Computed values

1. wurtzite indium monophosphide, (101̄0) plane strained biaxially by -1.5%: DFT-r2SCAN lattice constant c 6.741 Å, density 4.794 g/cm³, mean distance to the nearest neighbour 2.538 Å, shortest distance from In to its first shell of neighbours 2.538 Å, longest distance from In to its first shell of neighbours 2.549 Å, strain normal to the (10-10) plane 1.110 % [observed: InP (P63mc): a = 4.142, c = 6.801 Å (nanostructure, X-ray diffraction); unstrained InP (cubic, F-43m): density = 4.81 g/cm³ (300 K)]
2. RbMoSeO6 [P312], +2% uniaxial strain along [11-20]: DFT-r2SCAN lattice constant c 6.227 Å, density 4.136 g/cm³, mean distance to the nearest neighbour 1.986 Å, shortest distance from Se to its first shell of neighbours 1.845 Å, longest distance from Se to its first shell of neighbours 1.889 Å, mean transverse strain -0.719 %